Computed values

Co4PtZr5 (P4/mmm) / r2SCAN meta-GGA / compression modulus 139 GPa
CaGe2Rh3 (P6/mmm) / r2SCAN meta-GGA / compression modulus 152 GPa
LiNbO3-type magnesium metatitanate (R3c) / PET-OMAD-S (machine-learned potential) / compression modulus 167 GPa [observed: MgTiO3 (R-3): bulk modulus 161 GPa (single crystal, high-pressure single-crystal X-ray diffraction)]
GaInTe (P3m1) / r²SCAN+rVV10 / compression modulus 36 GPa
BaPt2Ga2 (P21/c) / r2SCAN meta-GGA / compression modulus 79 GPa
Hf2KLaO6 (P4/mmm), lattice fixed to that of KLaTi2O6 / MACE-MPA-0 (machine-learned potential) / compression modulus 300 GPa
T′-Pr2CuO4 (I4/mmm) / r²SCAN+U / compression modulus 145 GPa [observed: bulk modulus 165 GPa (powder, 30 K, X-ray diffraction under pressure)]
Ti3RuTe6 (R-3) / r2SCAN meta-GGA / compression modulus 56 GPa
L12 CuPd3 / r2SCAN meta-GGA / compression modulus 180 GPa
ScAlO3 (C2/m) / r2SCAN meta-GGA / compression modulus 170 GPa [observed: ScAlO3 (orthorhombic perovskite, Pnma): bulk modulus 232 GPa (298 K)]
La17O36RuSn6 (P1) / r2SCAN meta-GGA / compression modulus 87 GPa
C16 NiZr2 (I4/mcm) / BLYP / compression modulus 111 GPa [observed: bulk modulus 119 GPa (CuAl2 (C16) type, extrapolated to 0 K)]
Pb2(C2O4)Cl2 (C2/m) / r2SCAN meta-GGA / compression modulus 36 GPa
Co2InSc3 (P4/mmm) / r2SCAN meta-GGA / compression modulus 90 GPa
C2TaTi2 (P-3m1) / DFT (PBEsol) / compression modulus 190 GPa
B2Rh5Sr2 (R-3m) / r2SCAN meta-GGA / compression modulus 136 GPa
Cl3NaPb (Pm) / SevenNet-0 (machine-learned potential) / compression modulus 16 GPa
Co3GeNb2 (P6_3/mmc) / r2SCAN meta-GGA / compression modulus 197 GPa
Nb4GaC2 (Cmcm) / r2SCAN meta-GGA / compression modulus 224 GPa
BiGdPd (F-43m) / r²SCAN+rVV10 / compression modulus 88 GPa
Ag2CaF8Ti (P2/m) / r2SCAN meta-GGA / compression modulus 27 GPa
BNiO4Zn (Pnma) / r²SCAN+U / compression modulus 183 GPa
Ba (Im-3m) / LAK / compression modulus 9 GPa [observed: bulk modulus 10.3 GPa (bcc)]
Ge2In3La3Pt (P-62m) / r2SCAN meta-GGA / compression modulus 73 GPa